| crystal | symmetry | system | theory | atomic volume [Å3/atom] | experiment |
|---|---|---|---|---|---|
| SrOsRuO₆ | P312, No. 149 | - | SOGGA11 | 14.8 | - |
| Hf₂ZrN | P6₃/mmc, No. 194 | - | r2SCAN | 17.5 | - |
| La₃GeC | Pnma, No. 62 | - | r2SCAN | 27.0 | - |
| Hg₂PuF₈ | C2, No. 5 | - | r2SCAN | 15.0 | - |
| tetragonal cerium dicarbide | - | - | r2SCAN | 15.5 | volume = 16.21 Å³/atom (diffraction) |
| CH₂ClI | Pna2₁, No. 33 | - | PET-MAD-S 1.6+D3(BJ) (machine-learned potential) | 19.8 | volume = 20.71 Å³/atom (180 K, diffraction) |
| YNbₓTa₁₋ₓO₄ (x = 0.65) | C2/c, No. 15 | configurationally random alloy | r2SCAN | 12.3 | - |
| LaBi₂O₄Br | P4/mmm, No. 123 | -0.8% [100] uniaxial strain | PET-OMAD-S (machine-learned potential) | 18.1 | - |
| Sc₃PSe₂ | C2/m, No. 12 | - | r2SCAN | 19.9 | - |
| Rb3CePm2S6 | C2/m | - | r²SCAN+rVV10 | 28.9 | - |
| MgPd2Si | Cmcm | - | r²SCAN+rVV10 | 15.1 | - |
| CdGeAsP | I2₁2₁2₁, No. 24 | - | r2SCAN | 23.8 | - |
| CsLiCdS₂ | P3m1, No. 156 | - | r2SCAN | 26.3 | - |
| C₄H₇NO₅ | P2₁2₁2₁, No. 19 | - | r²SCAN+rVV10 | 8.0 | volume = 8.44 Å³/atom (293 K, diffraction) |
| Y₂ZnAl | P4/mmm, No. 123 | - | r2SCAN | 23.0 | - |
| Ta2WMoSe8 | P3m1 | - | optB88-vdW | 22.2 | - |